Calculations on GaSeBr (Pnma, orthorhombic) with hybrid DFT (HSE06) yield a computed band gap Eg of 3.19 eV.
With r2SCAN+U, we obtain for La5Fe2O12 (C2) a computed band gap Eg of 0.65 eV.
With PBEsol0, we obtain for chalcopyrite copper indium ditelluride (at 6 GPa) a computed band gap Eg of 1.50 eV. In the lab, CuInTe2 (I-42d) at ambient pressure shows a band gap of 1.06 eV.
Calculations on KLi3TiSe4 (P-43m, cubic) with hybrid DFT (HSE06) yield a computed band gap Eg of 3.31 eV.
With PBEsol0, we obtain for Ba4TeS3 (Pm-3m) a computed band gap Eg of 3.32 eV.
With DFT (PBEsol), we obtain for La2ThPb (P4/mmm, tetragonal) a computed band gap Eg of 0.00 eV.
Calculations on berthierite (FeSb2S4) (Pnma, orthorhombic) (at 8 GPa) with DFT (LDA) (remark: doubtful: the gap is so narrow that the bands may be crossed or inverted) yield a computed band gap Eg of 0.14 eV.
With hybrid DFT (HSE06), we obtain for K4CdP2 (R-3m, rhombohedral) a computed band gap Eg of 1.52 eV.
Calculations on the (10-10) surface of KAlMo2O8 (P-3m1) (9.7 Å film) with DFT (PBE) yield a computed band gap Eg of 0.59 eV.
Calculations on CuSnF6 (P-1, triclinic) with DFT (r2SCAN) yield a computed band gap Eg of 1.15 eV.
With WC, we obtain for ZnTaO3 (Pm-3m) a computed band gap Eg of 0.00 eV.
Calculations on PbYF7 (P2_1, monoclinic) with hybrid DFT (HSE06) yield a computed band gap Eg of 5.16 eV.
Calculations on NaCl-type sodium bromide with HSE06@PBE yield a computed band gap Eg of 5.31 eV. As measured, it has a band gap of 7.5 eV (NaCl structure, approximate value).
With LDA (VWN), we obtain for c-boron monoarsenide (+3% biaxial strain in the (001) plane, other dimensions held) a computed band gap Eg of 0.76 eV. Experiment gives unstrained BAs (cubic (zinc blende), F-43m) a band gap of 1.82 eV (single crystal, 300 K, UV-visible absorption).
With hybrid DFT (HSE06), we obtain for YZn3N3 (P6_3/m, hexagonal) a computed band gap Eg of 1.50 eV.
Calculations on Na2CN2 (sodium carbodiimide) (C2/m, monoclinic) with hybrid DFT (HSE06) yield a computed band gap Eg of 4.66 eV.